{"compound": "Hf2TiS3Se3", "space_group": "Cm", "system": "sheet, 2 layers", "method": "r²SCAN+D3(BJ)", "energy of cleavage [J/m²]": 0.37}
{"compound": "NaFeBO₃", "space_group": "P6₃/m, No. 176", "method": "r²SCAN+U", "atomic volume [Å^3/atom]": 11.7}
{"compound": "α-CsCl", "space_group": "Pm-3m", "method": "PBE", "mean high-frequency relative permittivity": 2.746, "n_∞ (orientational average)": 1.657, "double refraction (n_e − n_o)": 0.000, "experiment": "electronic permittivity = 2.6, refractive index = 1.606 (cubic, single crystal, at 10000 nm, 298 K)"}
{"compound": "Be₂ZnCu₃", "space_group": "P-3m1, No. 164", "method": "PBEsol", "ΔE_f [eV per atom]": -0.07}